DFT results

r2SCAN+rVV10 shifted to the HSE06 gap gives Ba6Bi3P [P21/c] a n(0) of 2.97, a clamped-ion dielectric permittivity ε(∞) of 8.84, a refractive index at 589 nm of 3.75, a long-wavelength Δn of 0.098, a birefringence at 589 nm of 0.213 and an E_onset (direct absorption, α = 1/μm) of 1.14 eV.
r2SCAN with the coupling to phonons predicts that Cu4 Mg1 Y1 [F-43m] has a linear specific heat coefficient at the r2SCAN level of 6.94 mJ/(mol K²).
rVV10+SOC predicts that Al1 Ga3 P2 Sb2 [Cmm2] (+3% strain applied along the [001] axis) has a strain energy per atom of 4.920 meV/atom and a uniaxial stress σ (positive in tension) of 2.106 GPa.
r2SCAN+rVV10 shifted to the HSE06 gap predicts that Cd1 Ge1 P2 Rb1 [P-1] has a n(0) of 2.85, a clamped-ion dielectric permittivity ε(∞) of 8.13, a refractive index at 589 nm of 3.31, a long-wavelength Δn of 0.308, a birefringence at 589 nm of 0.508 and an E_onset (direct absorption, α = 1/μm) of 2.02 eV.
r2SCAN+D3(BJ)-ATM gives a bromine-for-oxygen substitution (Br_O) in B8 barium monoxide (Br doping level: 6.25%) a calculated largest eigenvalue gap in the neighborhood of the Fermi level of 2.886 eV and a calculated energy separation between the highest filled and lowest empty states of 0.000 eV. As measured, undoped BaO (Fm-3m) has a band gap of 3.8 eV.
r2SCAN gives Al2 Co1 Ga1 [Cmcm] a net magnetic moment μ of 0.00 μB per atom.
r2SCAN gives Ag2 Ge1 Mg1 Se1 Te3 [Cm] a density of 5.293 g cm⁻³, an avg. NN distance r_NN of 2.573 Å, an a-axis lattice constant of 8.740 Å, a cell length b of 8.845 Å, a cell length c of 7.621 Å and a cell angle beta (conventional cell) of 124.4 deg.
r2SCAN gives Al2 Au13 [P-1] a mean Bader atomic volume of gold of 19.0 Å³ and a mean Bader atomic volume of aluminum of 6.0 Å³.
r2SCAN gives the (001) In2 O6 Zn3 surface [P1] a H2O adsorption energy at a metal or metalloid cation site of -0.56 eV, a CO adsorption energy at a metal or metalloid cation site of -0.17 eV and an E_ads(CO) − E_ads(H2O) on a metal or metalloid ion of 0.39 eV.
r2SCAN gives a neutral O vacancy in GeSi7O16 [P3121] (site 6c at 0.06 0.85 0.28, O-rich) a defect formation energy (no ionic relaxation) of 5.48 eV and a total magnetic moment change ΔM of 0.0 μB.
r2SCAN gives Li2CaGeO4 [I-42m] (at 600 K) a force from third-order IFCs as % of that from second-order IFCs at classical thermal displacements of 23, a percentage contribution of four-phonon processes to the scattering of heat-carrying phonons of 23 and a tunnelling contribution as a percentage of thermal conductivity of 16.
HSEsol gives CsCl-type GdRh a cell volume per atom of 20.0 Å³ per atom. As measured, it has a volume of 20.27 Å³/atom (diffraction).
r2SCAN+rVV10 predicts that Co5 Ni1 Te12 [C2/m] has a principal EFG component V_zz at the Ni site of 1.39 ×10²¹ V/m², a Ni quadrupolar asymmetry parameter η_Q of 0.05, a magnitude of the Ni quadrupole coupling constant of 5.43 MHz and a highest zero-field quadrupole resonance frequency of the Ni nuclei of 2.72 MHz.
HSE06 gives K on Rb's site in Rb3PdH5 [P4/mbm] (site 4h at 0.18 0.68 0.5) a transition level ε(2+/0) measured from the VBM of 1.19 eV and a transition level ε(2+/0) measured down from the CBM of 2.62 eV.
r2SCAN predicts that Ca2Au3Ga4Bi [P-4m2] has a density of 8.84 g cm⁻³.
r2SCAN predicts that lithium tantalate (LiTaO3) [Pnma] has a calculated VBM–CBM gap of 3.75 eV. In the lab, LiTaO3 (R3c) shows a band gap of 4.8 eV.
r2SCAN+rVV10 gives C22H17P [P21] a mean atoms-in-molecules (AIM) charge on C of -0.12 e, a mean atoms-in-molecules (AIM) charge on H of 0.05 e and a mean atoms-in-molecules (AIM) charge on P of 1.74 e.
r2SCAN gives C6 Cr23 [Fm-3m] a density of 6.85 g cm⁻³. Experiment gives it a density of 6.97 g/cm³ (cubic).
r2SCAN predicts that Ga3 Sr3 Zn2 [Cmcm] has an electronic density of states at the Fermi level N(E_F) of 0.60 per eV per atom.
r2SCAN gives the (100) Fe4 P12 U1 surface [Im-3] (terminated by UP4 over 4 P) a vacuum work function of 4.58 eV.
r2SCAN predicts that Al4 Au3 Sn1 Y2 [P-4m2] has a 450 nm reflectance of 52 %, a 550 nm reflectance of 54 %, a 633 nm reflectance of 53 % and a 650 nm reflectance of 52 %.
r2SCAN gives Al14 Ta1 [P42/mnm] a real permittivity ε′ at 633 nm of -29 and an imaginary part of the dielectric function at 633 nm of 43.
r2SCAN+D3 gives Ba4 O10 Ru3 [Cmce] a ΔE_f of -2.20 eV/atom.
r2SCAN with spin–orbit coupling gives CB electrons in yttrium sesquiselenide (Y2Se3) [C2/m] a Seebeck coefficient S at T = 300 K and doping concentration 1e+18 cm⁻³ of -480 μV/K, a Seebeck coefficient S at T = 300 K and doping concentration 1e+19 cm⁻³ of -290 μV/K, a Seebeck coefficient S at T = 300 K and doping concentration 1e+20 cm⁻³ of -129 μV/K and a Seebeck coefficient S at T = 300 K and doping concentration 1e+21 cm⁻³ of -26 μV/K.
r2SCAN with HSE06 band edges gives a silicon-for-phosphorus substitution (Si_P) in cadmium diphosphide (CdP2) [I4122] (in the growth environment that most promotes this defect) a formation energy in the +1 charge state with the Fermi level at the valence band maximum of 1.85 eV and a formation energy in the -1 charge state with the Fermi level at the valence band maximum of 2.23 eV.
r2SCAN gives Ca1 Pd1 Sn4 [Cmmm] a CIE 1976 lightness of 86, an a* value of -2, a colour coordinate b* of 7 and a C* of 7.
r2SCAN predicts that A15 triniobium tin has a 4d orbital population per Nb atom (occupied states) of 4.3, a normalized first moment of the occupied Nb 4d projected density of states about E_F of -1.74 eV, a 5s orbital population per Sn atom (occupied states) of 1.2, a normalized first moment of the occupied Sn 5s projected density of states about E_F of -8.28 eV, a 5p orbital population per Sn atom (occupied states) of 2.8 and a normalized first moment of the occupied Sn 5p projected density of states about E_F of -3.14 eV.
r2SCAN predicts that Cu1 Ni5 Si3 [P63/mcm] has a CIE 1976 lightness of 72, an a* value of 0.00, a colour coordinate b* of 4 and a C* of 4.
r2SCAN gives C3 Nb4 S3 Ti2 [C2/c] a ΔE_f of -1.13 eV/atom.
MS-B86bl predicts that Cu1 Rh1 [Pm-3m] has a cell volume per atom of 12.7 Å³ per atom.
r2SCAN predicts that Co1 In2 La6 N1 [P-1] has an orbital-resolved DOS at E_F for La 5d (eV⁻¹ per La atom) of 0.58, an orbital-resolved DOS at E_F for La 4f (eV⁻¹ per La atom) of 0.068, an orbital-resolved DOS at E_F for Co 3d (eV⁻¹ per Co atom) of 0.14, an orbital-resolved DOS at E_F for In 5s (eV⁻¹ per In atom) of 0.008, an orbital-resolved DOS at E_F for In 5p (eV⁻¹ per In atom) of 0.38 and an orbital-resolved DOS at E_F for N 2p (eV⁻¹ per N atom) of 0.15.
PBEsol+DMFT at 600 K with a fixed double counting, paramagnetic gives Al5 Mn1 [C2/m] a gap in the paramagnetic DMFT spectral function of 0.0 eV, a m*/m_DFT from DMFT of 3.31, a Sommerfeld coefficient γ per formula unit from DMFT of 47.1 mJ/(mol K²), a DMFT local moment μ_loc (instantaneous) of 2.662 μB and a long-time μ_loc (DMFT) of 1.98 μB.